Simulation summary

We ran a hybrid's calculation of manganese's light (HSE06 ΔSCF on r2SCAN+U's structure, scaled to measurement) on MgSe [Cmcm, orthorhombic] and found that its energy of Mn²⁺'s emission is 1.74 eV.